Simulation summary

According to DFT-r2SCAN, Sr2V2O7 (space group P-1) (at 300 K) has a lattice component of thermal conductivity (κl) of 1.8 W/m·K, a monoisotopic lattice thermal conductivity of 1.8 W/m·K, a lattice thermal conductivity κL for 100 nm grains of 1.5 W/m·K, a lattice contribution to the thermal diffusivity of 0.82 mm²/s, a constant-volume heat capacity of 2.18 MJ/(m³ K) and a heat-capacity-weighted anharmonic linewidth (% of frequency) of 3.6.
According to PBEsol+D3(BJ), ordered Mg0.25Hg0.125Zn0.625Te (space group P3m1) has a formation energy from the elements of -0.28 eV/atom.
At the r2SCAN+rVV10 level, amorphous Si-Se-Sb-Te (31 at.% Se, 19 at.% Sb and 11 at.% Te, balance Si) (remark: a learned potential made the glass; this method failed its lab check; its conductivities tend to be low) shows a diffuson thermal conductivity (Allen-Feldman) at 300 K of 0.155 W/m·K and a Dth at 300 K of 0.121 mm²/s.
According to DFT-r2SCAN, Mg2Co3Zn (space group R-3m) has a magnetic moment of 0.70 Bohr magnetons per atom.
According to EAM (force field), Co3CuNi4 (space group Cm) (under biaxial strain of +1.5% in the (001) plane) has an E(ε) − E(0) of 4.876 meV/atom and an average in-plane normal stress (+ tensile, − compressive) of 4.536 GPa.
According to r2SCAN+rVV10, fcc Pb(100) on top of monoclinic AlGa3N4(010) [wurtzite (11-20)] (remark: this method failed a lab check: work of separation) has a separation work of 0.87 J/m^2.
According to DFT-r2SCAN, MoMnIrGe (space group F-43m) has a D(EF) of 0.32 per eV per atom.
At the DFT-r2SCAN level, In2Ti2O7(110) (space group C2/m) (O termination above O and In) shows a change in distance of the outermost O atoms from the slab midplane on relaxation of -0.03 Å.
At the DFT-r2SCAN level, NaZnPOS3 (space group P1) shows a distance to the convex hull of 58 meV/atom, a cohesive energy of the solid of 3.65 eV/atom and a density ρ of 2.66 g/cm³.
According to DFT-PBEsol, Se substituting for S in Ag3SF2 (space group C2/m) (1 in 5) has a substitution energy of 0.06 eV.
According to DFT-r2SCAN, Sr3Al4O9 (space group P-1) has a B/G of 2.39, a longitudinal elastic wave velocity (vl) of 6.17 km/s, a transverse acoustic velocity of 3.20 km/s, an average elastic wave velocity vm of 3.58 km/s, a T_Debye of 438 K and a κ_min of 1.2 W/m·K.
At the DFT-r2SCAN level, Hf2Ti3TaN6 (space group C2/m) shows an unscreened intraband plasma energy of 7.07 eV, a minimum Drude plasma frequency over polarization directions of 6.65 eV, an energy of the lowest plasmon mode of 15.65 eV, a localized surface plasmon resonance quality factor −ε1/ε2 at 633 nm of 3.5, a solar absorptance at zero transmittance of 19 % and a daylight transmittance of a 10 nm film of 57 %.
At the r2SCAN+rVV10 level, Co2Pt (space group Cmcm) shows a density of states within about 0.2 eV of the Fermi energy of 0.574 states/eV per atom, a DOS spin polarization near EF of -54.90 %, a largest single-site spin moment (m_max) of 2.020 μ_B and a M_orb for the most magnetic atomic species of 0.048 μ_B.
At the DFT-r2SCAN level, the point defect V_{Pd}⁰ (site 3 of 3) in Sc6Pd5In (space group C2/m) (supercell size: 24 atoms) shows a density of states within about 0.4 eV of the Fermi energy of 0.668 states/eV per atom.
According to r2SCAN shifted to the HSE06 gap, Pr3BiO7 (space group Cmcm) has a refractive index extrapolated to infinite wavelength of 2.08, an optical permittivity ε_opt of 4.33, an index of refraction n for 589 nm light of 2.16, a Δn(λ → ∞) of 0.028, an optical birefringence at 589 nm of 0.025 and an Abbe number of 17.
According to r2SCAN+rVV10, La4Pd2ThTe8 (space group C2) has a magnetic moment of 0.00 Bohr magnetons per atom.
At the r2SCAN+rVV10 shifted to the HSE06 gap level, Na2Ga2Te3 (space group C2/m) shows a refractive index at 589 nm at 5° to the c axis of 3.12, an index of refraction for b-polarized light (589 nm) of 3.15 and a n (λ = 589 nm, E nearly ⊥ bc) of 3.15.
At the MS-PBEl level, SrCuBiF (space group P4/nmm) shows a density of states within about 0.2 eV of the Fermi energy of 0.188 states/eV per atom.
At the r2SCAN+U level, Ni2CrV3(PO4)6 (space group P1) shows a mh* (11° from c) of 4.7 m0 and a hole effective mass at 16° from the a* axis of 22 m0.
At the AM05 level, BaCu2HfS4 (space group I222) (under uniaxial strain of -2.4% in the [100] direction) shows a volume per atom of 22.9 Å³/atom.
According to DFT-r2SCAN, Fe2Co4GaSi (space group R-3m) has a volume per atom of 11.2 Å³/atom.
According to DFT-r2SCAN, Fe2VSn (space group Fm-3m) has a volume per atom of 13.8 Å³/atom. Experimentally, it has a volume of 13.23 Å³/atom (diffraction).
According to r2SCAN+rVV10, Ba5Bi5O13 (space group C2) has a formation energy from the elements of -2.08 eV/atom.
At the r2SCAN+rVV10 level, Ba3Pb2O3 (space group I4/mmm) shows a density ρ of 7.64 g/cm³, a ΔE vs. competing phases of 109 meV/atom, a cohesive energy of the solid of 4.69 eV/atom and a total DOS at the Fermi energy of 0.24 per eV per atom.
At the r2SCAN with HSE06 band edges level, the point defect N_{O} in LuYO2(O2) (space group Cm) (2a (0.59, 0, 0.78)) (remark: further charges may be stable) shows an E_CBM - E(+1/+3) of 5.30 eV, an E(0/+1) - E_VBM of 2.13 eV, an E_CBM - E(0/+1) of 3.73 eV, an E(−1/0) - E_VBM of 2.65 eV and an E_CBM - E(−1/0) of 3.20 eV.
According to DFT-r2SCAN, ordered Ba0.5Sr0.5HCl (space group P4mm) has a volume per atom of 21.5 Å³/atom.
At the DFT-r2SCAN level, Tl2ReF6 (space group P-3m1) shows a second-order elastic constant C11 of 51.7 GPa, a second-order elastic constant C12 of 30.1 GPa, a second-order elastic constant C13 of 25.7 GPa, a second-order elastic constant C33 of 42.3 GPa, a second-order elastic constant C44 of 12.8 GPa and a second-order elastic constant C14 of -2.3 GPa.
According to PBE0, the point defect Al_{Hf} in ferroelectric orthorhombic HfO2 (remark: the host may rearrange around Al_Hf(+1)) has an E(0/+1) - E_VBM of 0.86 eV.
At the DFT-r2SCAN level, Ti3V2B6 (space group Cmmm) shows a volume per atom of 9.4 Å³/atom.
According to DFT-r2SCAN, Sn2GeN4 (space group Fd-3m) has a density ρ of 7.23 g/cm³, a ΔE vs. competing phases of 171 meV/atom and a cohesive energy of the solid of 4.11 eV/atom.
At the r2SCAN with HSE06 band edges level, the point defect F_{S} in YMgInS4 (space group Imma) (8i site at (0.24, 0.25, 0.01), under the growth conditions most favorable for the defect) shows a defect formation energy ΔHD,q (q = +1, EF = EV) of -0.70 eV, a defect formation energy ΔHD,q (q = 0, EF = EV) of 1.00 eV and a defect formation energy ΔHD,q (q = -1, EF = EV) of 3.21 eV.
At the DFT-r2SCAN level, GdB12H12 (space group Cc) (remark: has imaginary modes) shows a wavenumber of the most imaginary phonon mode of -339 cm-1 and an ω_max of 2674 cm-1.